First-principles data

According to r2SCAN+rVV10, Na2Tl3AgCl6 (C2/m, #12) has a splitting of the top two valence bands of 0.03 eV. At the r2SCAN+rVV10 shifted to the HSE06 gap level, C3H8ON2 (P21212, #18) shows an energy at which direct absorption first reaches 1 per micrometre of 6.76 eV, a computed absorption onset relative to the band gap of 0.54 eV, an energy at which direct absorption first reaches 10 per micrometre of 6.83 eV, a direct absorption coefficient at 589 nm of 0.00 per μm and a η_max of an ideal 0.5 μm thick solar cell (direct transitions only) of 0.0 %. According to r²SCAN, F on O's site next to N on O's site in α-Al2O3 (R-3c) has an E_b for (F_O-N_O)[3+] from F_O[+] + N_O[2+] (isolated defects minus complex) of -0.61 eV, an E_b for (F_O-N_O)[2+] from F_O[+] + N_O[+] (isolated defects minus complex) of -0.38 eV, an E_b for (F_O-N_O)[+] from F_O[+] + N_O[0] (isolated defects minus complex) of 0.16 eV, an E_b for (F_O-N_O)[0] from F_O[+] + N_O[-] (isolated defects minus complex) of 0.74 eV and an E_b for (F_O-N_O)[2-] from F_O[-] + N_O[-] (isolated defects minus complex) of -0.06 eV. According to r²SCAN, HfNb3S6 (P6322, #182) has a total magnetic moment per atom of 0.09 Bohr magnetons per atom. According to PBEsol, Ba2Ga2TaNbO10 (P-1, #2) (biaxially strained by +1.2% in the (001) plane) has a lowest optical phonon frequency at Γ (imaginary shown as negative) of 59.97 cm⁻¹, an average electronic part of the relative permittivity of 4.511 and an orientationally averaged refractive index in the long-wavelength limit of 2.124. According to r²SCAN, MgHf2Zr3N6 (C2/m) has an ε″ (interband, 0.5 eV) of 4.0, an ε″ (interband, 0.75 eV) of 20, an ε″ (interband, 1 eV) of 39, an ε″ (interband, 1.25 eV) of 30, an ε″ (interband, 1.5 eV) of 12 and an ε″ (interband, 2 eV) of 3.4. At the HSE06 level, Mg3Hg3Se2S4 (Cm, #8) shows a computed E_g^dir of 1.841 eV. According to r2SCAN+rVV10, tetradymite (Bi2Te2S) (R-3m) (at 300 K) has a median speed of heat-carrying phonons along the lowest-κ direction of 0.96 km s⁻¹ and a median lifetime of the phonons responsible for heat conduction along the hardest heat-flow direction of 97 ps. At the r²SCAN level, HfPd2Zn (Pmmn, #59) shows a mean Hf Bader volume of 12.9 Å³, a mean Pd Bader volume of 18.5 Å³ and a mean Zn Bader volume of 13.2 Å³. At the r2SCAN+rVV10 level, Cs3ErY2S6 (C2/m, #12) (remark: 4f levels left out) shows a computed electronic band gap of 2.44 eV. At the HISS+SOC level, LuInO3(100) surface (Pnma, #62) (film thickness 11.4 Å) shows a surface electron affinity (EA) of 3.35 eV. At the r2SCANh level, Na2Zn4W4SiO16F6 (P-1, #2) shows a computed electronic band gap of 4.41 eV. According to LDA, Li2SiWO6 (R3) has an effective mass of electrons of 1.34 m_0. At the GW (G0W0 from r2SCAN) level, hexagonal boron nitride shows a computed minimum vertical gap between the valence and conduction bands of 6.79 eV, a quasiparticle weight at the valence band maximum of 0.80 and a quasiparticle residue at the bottom of the conduction band of 0.84. When BN (hexagonal (h-BN), P63/mmc) is measured, the smallest direct gap is 6.4 eV (film, 300 K, photocurrent spectroscopy). At the r2SCAN with HSE06 band edges level, an YC2 contact to AlGaN2(000-1) (remark: this method failed its lab check) shows an electron barrier height of 2.09 eV and a hole barrier height of 2.10 eV. At the r²SCAN level, Sc4PSe3 (Pm-3m, #221) (biaxially strained by -2% in the (111) plane) shows a lowest optical phonon frequency at Γ (imaginary shown as negative) of 81.68 cm⁻¹. According to r2SCAN+rVV10 with HSE06 band edges, a Se_Te center in Sc2TeSe2 (Immm, #71) (at the allowed chemical potentials that minimize its formation energy) has a defect formation enthalpy with the Fermi energy at midgap of 0.17 eV. At the r²SCAN level, Mg2CdO3 (Immm, #71) shows a lowest optical phonon frequency at Γ (imaginary shown as negative) of 134.7 cm⁻¹, an average electronic part of the relative permittivity of 3.782 and an orientationally averaged refractive index in the long-wavelength limit of 1.945. At the r²SCAN level, the (010) surface of MgAl10O16 (Cm) shows a surface energy γ of 1.93 J m-2. At the r²SCAN level, Nb2W3Mo2 (C2/m, #12) shows an unscreened free-electron (Drude) plasma energy of 6.85 eV, a smallest principal value of unscreened ħω_p of 6.50 eV, a lowest plasmon excitation energy of 10.62 eV, a plasmonic figure of merit −ε′/ε″ at 633 nm of 0.09, an absorptance averaged over the solar spectrum in the opaque limit of 35 % and a visible light transmittance of a 10 nm film of 18 %. According to r2SCAN shifted to the HSE06 gap, LiMgPaS4 (Imma, #74) has a static index of refraction (electronic only) of 2.31, an optical permittivity ε_opt of 5.34, a RI at 589 nm of 2.45, a long-wavelength Δn of 0.176, a refractive-index anisotropy at 589 nm of 0.210 and an Abbe no. of 11. According to BEEF-vdW, In2PSb(010) surface (P21/m, #11) (film thickness 8.3 Å) has a work function φ of 4.58 eV. At the r²SCAN level, Y2Ni2SiC (Immm, #71) shows a 4d orbital population per Y atom (occupied states) of 2.0, an occupied Y 4d band centre relative to E_F of -2.65 eV, a 3d orbital population per Ni atom (occupied states) of 8.8, an occupied Ni 3d band centre relative to E_F of -2.68 eV, a 3p orbital population per Si atom (occupied states) of 3.2 and an occupied Si 3p band centre relative to E_F of -3.37 eV. At the r2SCAN+U level, FeScF6 (R-3) shows a C15 of -2.2 GPa.